Fe6CoAl (P4/mmm) was studied in r2SCAN meta-GGA, where its Fe-3d N(E_F) per eV per Fe atom equals 0.37, its Co-3d N(E_F) per eV per Co atom equals 0.12 and its Al-3p N(E_F) per eV per Al atom equals 0.22.
Within r2SCAN meta-GGA, Ga2AuPt2 (P4/mbm, No. 127) is found to have a zz component of the Ga electric-field-gradient tensor in its principal axis system of -7.24 ×10²¹ V/m², an electric field gradient asymmetry η at the gallium nucleus of 0.70, a Ga quadrupolar coupling constant C_Q (absolute value) of 29.9 MHz and a highest Ga NQR frequency of 16.1 MHz.
glassy Y0.39Hf0.31Zr0.3O1.8 was studied in r2SCAN+rVV10 (remark: a learned potential made the glass), where its density ρ equals 6.69 g cm⁻³.
Within r2SCAN+SOC, holes in SnSrTe2 (P4/mmm, No. 123) (remark: The undoped crystal's own electrons and holes change the coefficient by 10 μV/K or more up to 10¹⁸ per cm³ at 600 K and up to 10¹⁹ at 900 K, and the second set's often at heavier doping and lower temperature too. Those values hang on the gap, and on giving electrons and holes the same relaxation time. r2SCAN usually makes a gap too narrow. HSE06 gives these bands a gap of 0.50 eV) is found to have a Seebeck coefficient at 900 K and a carrier concentration of 1e+18 cm⁻³ of 133 μV/K, a Seebeck coefficient at 900 K and a carrier concentration of 1e+19 cm⁻³ of 305 μV/K, a Seebeck coefficient at 900 K and a carrier concentration of 1e+20 cm⁻³ of 203 μV/K and a Seebeck coefficient at 900 K and a carrier concentration of 1e+21 cm⁻³ of 98 μV/K.
Within r2SCAN meta-GGA, Ir5Sc4Ca (P4/mmm, No. 123) is found to have an unscreened plasma frequency of 5.20 eV, a root-mean-square Fermi velocity of 8.75 ×10⁵ m/s, a λ × ρ_0 of 16.6 ×10⁻¹⁶ Ω m², a lowest plasma frequency ω_p of 4.94 eV, a maximum plasma frequency of 5.33 eV and a resistivity–mean free path product along the best axis of 16.1 ×10⁻¹⁶ Ω m².
Within HSE06 hybrid DFT, Sb substituting for P in ScZr2P (Cmcm) (1 in 6) is found to have a substitution energy of 1.70 eV.
Within r2SCAN meta-GGA, In4PtLa (Cmcm, No. 63) is found to have a computed E_g (with SOC) of 0.00 eV.
An interstitial hydrogen atom in In2Ra2O5 (Ima2, No. 46) was studied in HSE06 hybrid DFT, where its (+/0) thermodynamic transition level above the valence band edge equals 1.87 eV and its (+/0) thermodynamic transition level below the conduction band edge equals 0.01 eV.
Within r2SCAN meta-GGA, Ga12CoZr4 (Im-3m, No. 229) is found to have a formation energy from the elements of -0.44 eV/atom.
Within r2SCAN meta-GGA, Al6Ga12Zn (R-3, No. 148) is found to have a formation energy from the elements of 0.10 eV/atom.
Within r2SCAN+rVV10, CH6N2OS (P21/c) is found to have a volume per atom of 9.3 Å^3/atom.
Within r2SCAN meta-GGA, Ni2CaP2 (I4/mmm, No. 139) is found to have a computed energy gap of 0.00 eV.
ZnPt4Fe (P4/mmm, No. 123) was studied in r2SCAN meta-GGA (remark: without LO-TO splitting), where its highest-frequency Γ mode without LO–TO splitting equals 258 1/cm.
Y2Ni2Sn3 (Cmcm) was studied in r2SCAN meta-GGA, where its formation energy from the elements equals -0.58 eV/atom.
Zr3Br2Cl4 (P3m1, No. 156) was studied in r2SCAN+rVV10, where its Zr–Cl nearest-neighbor distance equals 2.61 Å and its Zr–Br nearest-neighbor distance equals 2.73 Å.
Sn on Zn's site next to Sn on Zn's site in wurtzite ZnO (P63mc) was studied in HSE06 hybrid DFT (remark: Sn_Zn–Sn_Zn(+4) may not be converged), where its E_b (positive if bound) for Fermi energy at the valence band edge equals -1.47 eV and its E_b (positive if bound) for Fermi energy at mid-gap equals -1.47 eV.
Within r2SCAN+SOC, orthorhombic Cu5CsS3 is found to have an E_g (r2SCAN+SOC) of 0.57 eV. As measured, Cu5CsS3 (Pmma) has a band gap of 1.41 eV (UV-vis diffuse reflectance).
Mo3S3Se2Te (Cm, No. 8) was studied in HSE06+D3(BJ), where its lowest zone-center optical phonon frequency (negative if imaginary) equals 104.5 1/cm.
Li4BaAs2 (R-3m, No. 166) was studied in DFT-LDA, where its formation energy from the elements equals -0.90 eV/atom.
SnAu4CuMg2 (R-3m, No. 166) was studied in r2SCAN meta-GGA, where its Fermi-level DOS including spin-orbit effects equals 0.27 per eV per atom.
Zn2MgSb2 (P-3m1, No. 164) was studied in HSE06 hybrid DFT, where its computed E_g (with SOC) equals 0.00 eV.
In2BaP2 (P21/m, No. 11) was studied in HSE06 hybrid DFT, where its computed lowest direct bandgap equals 0.95 eV.
YGe deposited on Si (110) was studied in r2SCAN with HSE06 band edges, where its n-SBH equals 0.239 eV and its p-SBH equals 0.880 eV.
SnZr3STe7 (P3m1) was studied in rev-vdW-DF2, where its formation energy from the elements equals -0.87 eV/atom.